Simulation summary

compound  space group  method  remark  result  expt.
BaLaAlO4  P212121  r2SCAN  -  upper limit of the phonon spectrum 808 cm-1; highest longitudinal-optic mode frequency at the Brillouin zone centre 808 cm-1; phonon band center 323 cm-1; Debye temperature from the mean phonon frequency 619 K; width of the largest phonon bandgap 174 cm-1; zero-point vibrational energy (ZPVE) 60.0 meV atom⁻¹  -
Cu2GeTe3  Imm2  r2SCAN+rVV10  -  upper limit of the phonon spectrum 232 cm-1; phonon band center 131 cm-1; Debye temperature from the mean phonon frequency 251 K; width of the largest phonon bandgap 11 cm-1; zero-point vibrational energy (ZPVE) 24.3 meV atom⁻¹; specific heat at constant volume at 298 K 0.247 kJ/(kg K)  -
InRbS₂  I4/mcm, #140  r2SCAN+rVV10  -  upper limit of the phonon spectrum 340 cm-1; phonon band center 164 cm-1; Debye temperature from the mean phonon frequency 315 K; width of the largest phonon bandgap 62 cm-1; zero-point vibrational energy (ZPVE) 30.5 meV atom⁻¹; specific heat at constant volume at 298 K 0.353 kJ/(kg K)  -
ZnCdTe₂  I-42d, #122  r2SCAN+rVV10  -  upper limit of the phonon spectrum 197 cm-1; highest longitudinal-optic mode frequency at the Brillouin zone centre 197 cm-1; phonon band center 115 cm-1; Debye temperature from the mean phonon frequency 220 K; width of the largest phonon bandgap 11 cm-1; zero-point vibrational energy (ZPVE) 21.3 meV atom⁻¹  -
FeAs2  Pnnm  r2SCAN  -  upper limit of the phonon spectrum 372 cm-1; highest longitudinal-optic mode frequency at the Brillouin zone centre 372 cm-1; phonon band center 229 cm-1; Debye temperature from the mean phonon frequency 439 K; width of the largest phonon bandgap 0 cm-1; zero-point vibrational energy (ZPVE) 42.5 meV atom⁻¹  Debye temperature 510 K (single crystal, calorimetric, specific heat)
Ru₅Si₃  Pbam, #55  r2SCAN  -  upper limit of the phonon spectrum 424 cm-1; phonon band center 226 cm-1; Debye temperature from the mean phonon frequency 433 K; width of the largest phonon bandgap 38 cm-1; zero-point vibrational energy (ZPVE) 42.0 meV atom⁻¹; specific heat at constant volume at 298 K 0.303 kJ/(kg K)  -
PtY₆O₁₂  R-3, #148  r2SCAN  may be too low, without LO-TO splitting  upper limit of the phonon spectrum 661 cm-1  -
gamma-tantalum oxynitride  -  r2SCAN  -  upper limit of the phonon spectrum 1039 cm-1; highest longitudinal-optic mode frequency at the Brillouin zone centre 1039 cm-1; phonon band center 384 cm-1; Debye temperature from the mean phonon frequency 736 K; width of the largest phonon bandgap 0 cm-1; zero-point vibrational energy (ZPVE) 71.4 meV atom⁻¹  -
CrMnF₅  C2/c, #15  r2SCAN+U  -  upper limit of the phonon spectrum 691 cm-1; highest longitudinal-optic mode frequency at the Brillouin zone centre 691 cm-1; phonon band center 286 cm-1; Debye temperature from the mean phonon frequency 549 K; width of the largest phonon bandgap 0 cm-1; zero-point vibrational energy (ZPVE) 53.2 meV atom⁻¹  -
RuBiCaO₆  P-31c, #163  r2SCAN  -  upper limit of the phonon spectrum 657 cm-1; phonon band center 344 cm-1; Debye temperature from the mean phonon frequency 660 K; width of the largest phonon bandgap 58 cm-1; zero-point vibrational energy (ZPVE) 64.0 meV atom⁻¹; specific heat at constant volume at 298 K 0.391 kJ/(kg K)  -
Rb3Al2(PO4)3  Cmc21  r2SCAN  -  upper limit of the phonon spectrum 1232 cm-1; highest longitudinal-optic mode frequency at the Brillouin zone centre 1232 cm-1; phonon band center 461 cm-1; Debye temperature from the mean phonon frequency 884 K; width of the largest phonon bandgap 189 cm-1; zero-point vibrational energy (ZPVE) 85.7 meV atom⁻¹  -
AlNi₂Sc  Fm-3m, #225  r2SCAN  -  upper limit of the phonon spectrum 343 cm-1; phonon band center 203 cm-1; Debye temperature from the mean phonon frequency 389 K; width of the largest phonon bandgap 13 cm-1; zero-point vibrational energy (ZPVE) 37.7 meV atom⁻¹; specific heat at constant volume at 298 K 0.482 kJ/(kg K)  -
CrNaSe₂  R-3m, #166  r2SCAN  -  upper limit of the phonon spectrum 283 cm-1; highest longitudinal-optic mode frequency at the Brillouin zone centre 280 cm-1; phonon band center 166 cm-1; Debye temperature from the mean phonon frequency 318 K; width of the largest phonon bandgap 0 cm-1; zero-point vibrational energy (ZPVE) 30.9 meV atom⁻¹  -
GeF₂ (germanium difluoride)  P2₁2₁2₁, #19  r2SCAN+rVV10  -  upper limit of the phonon spectrum 595 cm-1; highest longitudinal-optic mode frequency at the Brillouin zone centre 595 cm-1; phonon band center 216 cm-1; Debye temperature from the mean phonon frequency 415 K; width of the largest phonon bandgap 60 cm-1; zero-point vibrational energy (ZPVE) 40.2 meV atom⁻¹  -
Fe₃MnTe₄  Cm, #8  r2SCAN  may be too low, without LO-TO splitting  upper limit of the phonon spectrum 225 cm-1  -
FeSb2  Pnnm  r2SCAN  -  upper limit of the phonon spectrum 272 cm-1; phonon band center 157 cm-1; Debye temperature from the mean phonon frequency 300 K; width of the largest phonon bandgap 32 cm-1; zero-point vibrational energy (ZPVE) 29.1 meV atom⁻¹; specific heat at constant volume at 298 K 0.237 kJ/(kg K)  Debye temperature 327 K (from 270-560 K data, Mössbauer isomer shift)